DFT results

| Formula | Symmetry | Case | Functional | Result | experimental value |
|---|---|---|---|---|---|
| Ca2 Mn1 O3 | Immm | - | r2SCAN+U shifted to the HSE06 gap | long-wavelength refractive index 1.91; ion-clamped dielectric constant 3.64; refractive index at 589 nm 1.94; long-wavelength birefringence 0.017; 589 nm birefringence 0.020; constringence 36 | - |
| niobium(IV) carbide (NbC) | P-6m2 | +1.6% uniaxial strain along [0001] | r2SCAN meta-GGA | volume 12 Å3/atom | unstrained NbC (Fm-3m): volume 11.16 Å³/atom (diffraction) |
| AcCdPO | R-3m | - | r2SCAN meta-GGA | ΔH_f -2.0 eV/atom | - |
| Cr1 Mg14 O16 V1 | P4/mmm | - | r2SCAN+U | E above hull 45 meV atom⁻¹; mass per unit volume 3.84 g/cm3 | - |